Within r2SCAN, KNbO3 (Amm2) (remark: has imaginary modes; without LO-TO splitting) is found to have a highest phonon wavenumber at q = 0 (without LO–TO splitting) of 603 cm^-1. Experiment gives it a highest zone-centre phonon of 602 cm⁻¹ (orthorhombic perovskite, ceramic, 300 K, Raman scattering).

Within MACE-MPA-0 (machine-learned potential), HgPb2S5Sn2 (R3m) (remark: without LO-TO splitting) is found to have a highest phonon wavenumber at q = 0 (without LO–TO splitting) of 237 cm^-1.

Within HSE06, hafnia (HfO2) (P42/nmc) (+3.6% [001]/[110] shear strain) (remark: without LO-TO splitting) is found to have a highest phonon wavenumber at q = 0 (without LO–TO splitting) of 678 cm^-1. Measurements on unstrained HfO2 (monoclinic, P21/c) find a highest zone-centre phonon of 774 cm⁻¹ (highest Raman-active mode, Raman spectroscopy).

Within r2SCAN, scheelite-type scandium vanadate (under biaxial strain of -1.5% in the (001) plane) (remark: without LO-TO splitting) is found to have a highest phonon wavenumber at q = 0 (without LO–TO splitting) of 856 cm^-1. Experimentally, unstrained ScVO4 (I41/a) has a highest zone-centre phonon of 826.1 cm⁻¹ (powder, Raman).

Pb4S5Zn (I4) was studied in PBEsol (remark: without LO-TO splitting), where its highest phonon wavenumber at q = 0 (without LO–TO splitting) equals 239 cm^-1.

Within r2SCAN, Co5Cu (P-62m) (remark: without LO-TO splitting) is found to have a highest phonon wavenumber at q = 0 (without LO–TO splitting) of 286 cm^-1.

Within r2SCAN, Ca2AgRh3O8 (R3m) (remark: without LO-TO splitting) is found to have a highest phonon wavenumber at q = 0 (without LO–TO splitting) of 615 cm^-1.

AuCuMg4 (I422) was studied in PET-MAD-S 1.6 (machine-learned potential) (remark: without LO-TO splitting), where its highest phonon wavenumber at q = 0 (without LO–TO splitting) equals 261 cm^-1.